* matlockite-type strontium fluorobromide: r²SCAN electrons per atom (filled shells, Br 4p) 5.7, band centre from the valence band top (filled shells, Br 4p) -0.85 eV, electrons per atom (filled shells, F 2p) 5.8, band centre from the valence band top (filled shells, F 2p) -3.20 eV
* PbSn3Te4 (space group Pm-3m), negative charge carriers (e⁻): r²SCAN with spin–orbit coupling (remark: The undoped crystal's own electrons and holes change the coefficient by 10 μV/K or more up to 10¹⁹ per cm³ at 300 K, up to 10²⁰ at 600 K and up to 10²⁰ at 900 K, and the second set's often at heavier doping and lower temperature too. Those values, of which some even have their sign reversed, hang on the overlap, and on giving electrons and holes the same relaxation time. r2SCAN can close a real gap. HSE06 gives these bands no gap) Seebeck coefficient at 600 K (doping 1e+18 per cm³) 54 μV/K, Seebeck coefficient at 600 K (doping 1e+19 per cm³) 20 μV/K, Seebeck coefficient at 600 K (doping 1e+20 per cm³) -98 μV/K, Seebeck coefficient at 600 K (doping 1e+21 per cm³) -94 μV/K
* Mg2Ir2Al (space group P4/mbm): r²SCAN field gradient Vzz (Mg) 2.53 ×10²¹ V/m², field gradient's asymmetry (Mg) 0.66, quadrupole coupling size (Mg) 12.2 MHz, highest NQR line (Mg) 3.41 MHz, field gradient Vzz (Al) 6.60 ×10²¹ V/m², field gradient's asymmetry (Al) 0.00
* RbPuSn2Br8 (space group P-1): r²SCAN+rVV10 electron mass (at 5° from a) 32 m_e
* Ni4BPb (space group P4/mmm): LAK calculated band gap 0.0 eV
* CsK2TiF6 (space group P21/c): r²SCAN+U energy above hull 47 meV/atom, density 3.30 g/cm³
* BaLaPd8B2 (space group P6/mmm): r²SCAN field gradient Vzz (Ba) 11.9 ×10²¹ V/m², field gradient's asymmetry (Ba) 0.00, quadrupole coupling size (Ba) 67.7 MHz, highest NQR line (Ba) 33.8 MHz, field gradient Vzz (La) 21.6 ×10²¹ V/m², field gradient's asymmetry (La) 0.00
* CuGaI4 (space group I-4), holes: r²SCAN with spin–orbit coupling Seebeck coefficient at 600 K (doping 1e+18 per cm³) 677 μV/K, Seebeck coefficient at 600 K (doping 1e+19 per cm³) 479 μV/K, Seebeck coefficient at 600 K (doping 1e+20 per cm³) 286 μV/K, Seebeck coefficient at 600 K (doping 1e+21 per cm³) 118 μV/K
* ScAsS4 (space group I-4): HSE hole mass (harmonic mean over directions) 1.833 m_e
* BaAl2O(BO3)2 (space group R32), barium-site potassium: r²SCAN with HSE06 band edges (remark: further charges may be stable) emission width at 300 K (electron capture at charge 0) 0.81 eV
* PdAu2Zn6 (space group Immm): r²SCAN states at Fermi level with spin-orbit coupling 0.30 per eV per atom
* PtNiCuAl3 (space group P4mm): HSE lowest optical phonon at the zone centre (negative if imaginary) 91.37 cm⁻¹
* AlGe5 (space group C2/m): r²SCAN energy of formation 0.0 eV per atom
* CaAuAs (space group P4/nmm): r²SCAN+D3(BJ) density of states within about 0.2 eV of the Fermi level 0.071 states/eV per atom
* Y2Ag2Te3S (space group Cm): r²SCAN+rVV10 volume 27 Å³ per atom
* Na3Li3CrBr8 (space group C2/m): r²SCAN+U+rVV10 energy of formation -1.6 eV per atom
* Na2UTe2O10 (space group C2/m): r²SCAN mean longitudinal polar phonon 60 meV
* TiCrCu4Al2 (space group P4/mmm): r²SCAN net moment 0.0 μB per atom
* CoMnSeO6 (space group C2/c): r²SCAN+U elastic constant (C11) 367 GPa, elastic constant (C12) 136 GPa, elastic constant (C13) 97.9 GPa, elastic constant (C22) 424 GPa, elastic constant (C23) 95.6 GPa, elastic constant (C33) 257 GPa
* CuInS2 (space group Fdd2), I-4 order: MACE-MPA-0 (machine-learned potential) volume 22 Å³ per atom [expt.: CuInS2 (I-42d): volume = 21.22 Å³/atom (diffraction)]
* IrPt2Al2 (space group P-3m1), at 10 GPa: HSE calculated band gap 0.0 eV
* Mn4Ni15Sb (space group P4/mmm): r²SCAN mean Bader basin volume (Mn) 10.1 Å³, mean Bader basin volume (Ni) 11.5 Å³, mean Bader basin volume (Sb) 15.8 Å³
* V2O3F3 (space group P1): r²SCAN+U mean Bader basin volume (V) 6.7 Å³, mean Bader basin volume (O) 14.7 Å³, mean Bader basin volume (F) 13.7 Å³
* Ca2NI (space group P63/mmc): r²SCAN electron mass (in the ab plane) 0.64 m_e, electron mass (along c) 1.1 m_e